Computed values

Compound & Symmetry & System & Theory & Remark & Result & expt. \\
\hline
CsKSe & P4/nmm & - & PBE & - & density 3.11 g/cm3; E_compound − E_competing phases 13 meV/atom; cohesive energy E_c 2.49 eV per atom & - \\
Cs2RbKI4 & P4/mmm & - & r2SCAN+rVV10 & - & net spin moment 0.00 Bohr magnetons per atom & - \\
O2PbSn & P4mm & freestanding sheet, 3 layers & rev-vdW-DF2 & - & cleavage energy E_cl 0.66 J/m² & - \\
c-GaN with 10^16.4 cm⁻³ of Zn incorporated during growth at 1400 °C and anion share 1 & - & - & VASP (PBEsol with hybrid band edges) & - & acceptor binding energy 0.370 eV & - \\
Br2O2Pb3 & Pnma & - & HSE06 & - & calculated minimum vertical gap between the valence and conduction bands 3.24 eV; calculated band gap including spin-orbit coupling 2.96 eV & - \\
La2PbRh2 & P4/mbm & - & r2SCAN & - & density 9.66 g/cm3; E_compound − E_competing phases 15 meV/atom; cohesive energy E_c 5.08 eV per atom; density of states at the Fermi level 0.54 per eV per atom & - \\
C-face 3C-SiC(111) with mixed H/N/SiH3 termination (1/3 ML each) under −0.5% strain & - & - & our DFT code (r2SCAN) & - & ionisation potential 5.47 eV; electron affinity χ_s 3.79 eV & - \\
C2PtTh2 & I4/mmm & - & r2SCAN & - & average volume per atom 18.3 Å^3/atom & - \\
magnesium metavanadate & C2 & - & r2SCAN+U & - & density 1.83 g/cm3 & - \\
B2Be2CMg & I4/mmm & - & time-dependent LDA & - & position of the main maximum of −Im(1/ε) in TD-DFT 20.3 eV & - \\
rock-salt scandium antimonide & Fm-3m & - & PBEsol & - & electron-phonon resistivity at 300 K 15.3 uOhm cm & - \\
zinc diselenide & P-421m & - & r2SCAN+D4 & - & density 5.04 g/cm3; E_compound − E_competing phases 100 meV/atom & - \\
hexagonal cadmium telluride & - & - & bond-order (force field) & - & average volume per atom 34.1 Å^3/atom & CdTe (F-43m): volume = 34.01 Å³/atom (diffraction) \\
N2NaTa & R-3m & - & PBEsol & doubtful & harmonic mean of the directional hole effective masses 0.347 m0 & - \\
BeO4Te & I-4 & - & HSE06 & - & calculated minimum vertical gap between the valence and conduction bands 5.18 eV; density 3.61 g/cm3 & - \\
ordered Si0.5Ge0.5 & P-3m1 & - & Tersoff (force field) & - & average volume per atom 21.3 Å^3/atom & - \\
C & Fd-3m & at 8 GPa & SCC-DFTB (tight binding) & - & average volume per atom 5.5 Å^3/atom & C (Fd-3m) at ambient pressure: volume = 5.67 Å³/atom (303 K, diffraction) \\
rock-salt tantalum carbide & - & +1.6% biaxial strain in the (001) plane & PBEsol & - & density 14.26 g/cm3; nearest-neighbor distance averaged over all atoms 2.208 Å; distance from carbon to the closest atom in its first coordination shell 2.208 Å; longest C bond length in the first coordination shell 2.255 Å; relative change in the (001) interplanar spacing -0.526 % & unstrained TaC (Fm-3m): density = 14.3 g/cm³ (298 K) \\
Mg2CeLa & Fm-3m & -1% biaxial strain in the (001) plane & PBEsol & - & density 4.804 g/cm3; nearest-neighbor distance averaged over all atoms 3.326 Å; distance from magnesium to the closest atom in its first coordination shell 3.326 Å; longest Mg bond length in the first coordination shell 3.326 Å; relative change in the (001) interplanar spacing 1.349 % & - \\
In2NP & P-4m2 & - & MACE-MPA-0 (machine-learned potential) & - & average volume per atom 20.5 Å^3/atom & - \\
GaOs3U2 & P63/mmc & - & r2SCAN & - & average volume per atom 17.4 Å^3/atom & - \\
Ca2NiSe & Cmcm & - & r2SCAN, from the optical spectrum & - & free-carrier plasma frequency ω_p 2.09 eV & - \\
CuFe & P4/mmm & - & EAM (force field) & doubtful: the cell and its end members may not have kept one structure & mixing energy relative to Fe and Cu in the Fm-3m structure 8.550 meV/atom & - \\
PdS3Si & Pmma & - & HSE06 & - & calculated minimum vertical gap between the valence and conduction bands 2.54 eV; density 2.96 g/cm3 & - \\
cadmium chloride & R-3m & freestanding sheet, 3 layers & PBE+D3 & - & cleavage energy E_cl 0.19 J/m² & - \\
BiMnNa & P4/nmm & - & r2SCAN & - & E_f -0.36 eV per atom & - \\
HfNaO3Rb & Cmcm & - & HSE06 & - & calculated band gap 5.34 eV & - \\
Ca4F18Hg3Zn4 & P-1 & - & DD-r2SCANH with spin-orbit coupling & - & calculated band gap 4.51 eV & - \\
BaGeIn & P3m1 & - & isotropic Eliashberg theory in PBEsol & - & superconducting critical temperature T_c from the isotropic Eliashberg equations 2.1 K & - \\
ordered PdSe0.5S1.5 & Cc & - & r2SCAN+rVV10 & - & density 5.21 g/cm3; E_compound − E_competing phases 32 meV/atom; cohesive energy E_c 3.78 eV per atom & - \\
Ge3N8Zr3 & C2 & - & B3LYP & - & calculated lowest direct bandgap 3.143 eV & - \\
KTe2Y & R-3m & - & PBEsol & - & bulk elastic modulus 30 GPa & - \\